Simulation summary

MgLa2SnO6 (R-3)
functional: GGA-PBEsol
heat of formation: -2.9 eV/atom

amorphous Fe67Co18Nb8B7
functional: r²SCAN
remark: a learned potential made the glass; some cells are partly ordered
mass density ρ_m: 7.88 g/cm3

Hf₃MnO (Pm-3m)
functional: HSE
min. optical phonon freq. at Γ (imag. as negative): 120.5 cm-1

P42/mbc PdSe(001) on P-4m2 InGaAs2(001) [zincblende (100)]
functional: r²SCAN+rVV10 with HSE06 band edges
valence-band offset (film minus the substrate): -0.47 eV

Na₃Y(CO₃)₃ (Ama2)
functional: r²SCAN
elastic stiffness constant C11: 155 GPa
elastic stiffness constant C12: 39.2 GPa
elastic stiffness constant C13: 51.8 GPa
elastic stiffness constant C22: 142 GPa
elastic stiffness constant C23: 48.1 GPa
elastic stiffness constant C33: 83.2 GPa

Ca₂Pt₃Cu (P6₃/mmc)
functional: r²SCAN
bare plasma frequency ω_pl: 3.61 eV
rms Fermi velocity ⟨v_F²⟩^(1/2): 4.50 ×10⁵ m/s
product of resistivity and mean free path: 18.9 ×10⁻¹⁶ Ω m²
smallest intraband plasma frequency: 3.06 eV
maximum plasma frequency: 3.85 eV
ρ_0λ along the best axis: 17.8 ×10⁻¹⁶ Ω m²

C9H6O2 (P-1)
functional: r²SCAN+rVV10
minimum hydrogen–oxygen bond distance d_min: 1.01 Å
minimum carbon–hydrogen bond distance d_min: 1.07 Å
nearest-neighbour spacing d(C–C): 1.21 Å
minimum carbon–oxygen bond distance d_min: 1.24 Å

CaNiPN (P4/nmm)
functional: r²SCAN
average atomic basin volume of calcium from Bader analysis: 12.1 Å3
average atomic basin volume of nickel from Bader analysis: 11.7 Å3
average atomic basin volume of phosphorus from Bader analysis: 13.2 Å3
average atomic basin volume of nitrogen from Bader analysis: 16.8 Å3

YAg2Ga2 (I4/mmm)
functional: r²SCAN
elastic stiffness constant C11: 121 GPa
elastic stiffness constant C12: 66.5 GPa
elastic stiffness constant C13: 79.6 GPa
elastic stiffness constant C33: 127 GPa
elastic stiffness constant C44: 37.2 GPa
elastic stiffness constant C66: 36.0 GPa

BaNiO3-type barium zirconium selenide
functional: r²SCAN+rVV10
per-atom electron population of the occupied Ba(5p) states: 6.0
occupied Ba 5p band centre relative to E_F: -13.57 eV
per-atom electron population of the occupied Zr(4d) states: 2.8
per-atom electron population of the occupied Se(4p) states: 4.8
occupied Se 4p band centre relative to E_F: -2.44 eV

Cs₂Te₃ (Cmc2₁)
functional: HSE06 + spin-orbit coupling
thermopower S (undoped, a direction, 600 K): -706 μV/K
thermopower S (undoped, a direction, 900 K): -511 μV/K
intrinsic c-axis thermopower at 600 K: -651 μV/K
intrinsic c-axis thermopower at 900 K: -492 μV/K

CaNiGa3Ge (I4mm)
functional: r²SCAN
ρλ along the worst axis: 31.1 ×10⁻¹⁶ Ω m²

HfZrGe₂O₈ (I-4m2)
functional: r²SCAN
energy above the ground-state hull: 21 meV/atom
cohesive energy of the solid: 6.34 eV/atom
crystallographic density D_x: 6.43 g/cm3
formation enthalpy with spin-orbit coupling: -2.792 eV/atom

Sr₂Mg₃O₅ (Cmcm)
functional: r²SCAN
V/N: 13 A^3/atom

CoAl5 (P-62m)
functional: GGA-PBEsol
density of states within about 0.2 eV of the Fermi energy: 0.678 states/eV per atom

fluorite-type lanthanum dihydride (Fm-3m)
functional: BLYP
heat of formation: -0.6 eV/atom
experimental value: formation enthalpy -0.7169 eV/atom